Values from experiment

Fe3C (Pnma, 16 atoms per cell, 240 K, diffraction) | measured | unit cell volume 155 Å³
NaZrCuSe3 (Pnma, 24 atoms per cell, single crystal, single-crystal X-ray diffraction) | measured | unit cell volume 526 Å³
ErBi2BrO4 (P4/mmm, 8 atoms per cell, diffraction) | measured | unit cell volume 136 Å³
C3H4O4N6 (Pna21, 68 atoms per cell, 150 K, diffraction) | measured | unit cell volume 652 Å³
UTeN (P4/nmm, 6 atoms per cell, diffraction) | measured | unit cell volume 115 Å³
SrSO4 (Pnma, 24 atoms per cell, diffraction) | measured | unit cell volume 307 Å³
LiH4C3O5S (P-1, Z = 4, 295 K, diffraction) | measured | unit cell volume 565 Å³
C4H6FO6Tb (C2/m, 72 atoms per cell, 293 K, diffraction) | measured | unit cell volume 721 Å³
TlNi2S2 (ThCr2Si2-type tetragonal, I4/mmm, Z = 2, 300 K, powder XRD) | measured | unit cell volume 183 Å³
MnSeO4 (Pnma, Z = 4, diffraction) | measured | unit cell volume 321 Å³
BaSn3 (hexagonal Ni3Sn type, P63/mmc, Z = 2, single crystal, 120 K, single-crystal X-ray diffraction) | measured | unit cell volume 247 Å³
MgCr2O4 (cubic normal spinel, Fd-3m, Z = 8, powder, Rietveld refinement of X-ray or neutron diffraction) | measured | unit cell volume 578 Å³
CaKP3O9 (benitoite type, P-6c2, Z = 2) | measured | unit cell volume 413 Å³
CsPbI3 (Pnma, 20 atoms per cell, single crystal, 295 K, single-crystal X-ray diffraction) | measured | unit cell volume 890 Å³
Nd4Se3O4 (Amm2, 22 atoms per cell, 293 K, diffraction) | measured | unit cell volume 432 Å³
NaTl2MoF6 (Fm-3m, 40 atoms per cell, diffraction) | measured | unit cell volume 647 Å³
CaO (NaCl type, Fm-3m, Z = 4) | measured | unit cell volume 111 Å³
NpAgSeO5 (P-1, Z = 4, 193 K, diffraction) | measured | unit cell volume 470 Å³
GdN (rocksalt, Fm-3m, 8 atoms per cell) | measured | unit cell volume 125 Å³
TiMg2O4 (H1_1 (spinel type), Fd-3m, 56 atoms per cell, diffraction) | measured | unit cell volume 603 Å³
V2CdO6 (C2/m, Z = 2, diffraction) | measured | unit cell volume 216 Å³
AlCuO2 (R-3m, hexagonal axes, 12 atoms per cell, diffraction) | measured | unit cell volume 120 Å³
Bi4S3 (ikunolite, R-3m, hexagonal axes, Z = 3) | measured | unit cell volume 584 Å³
VBr3 (R-3, hexagonal axes, Z = 6) | measured | unit cell volume 657 Å³
GdPbAu (F-43m, 12 atoms per cell, diffraction) | measured | unit cell volume 311 Å³
TiCo (CsCl type (B2), Pm-3m, Z = 1) | measured | unit cell volume 27 Å³
GaAs (F-43m, Z = 4, 300 K) | measured | unit cell volume 181 Å³
YbMnO3 (hexagonal, P63cm, 30 atoms per cell, powder, XRD Rietveld refinement) | measured | unit cell volume 358 Å³
AlPd5I2 (I4/mmm, 16 atoms per cell, diffraction) | measured | unit cell volume 321 Å³
Nd7S6Cl9 (P2/c, 44 atoms per cell, diffraction) | measured | unit cell volume 1100 Å³
Pb3O4 (Pbam, 28 atoms per cell, 200 K, diffraction) | measured | unit cell volume 509 Å³
Be3N2 (cI80, Ia-3, 80 atoms per cell) | measured | unit cell volume 543 Å³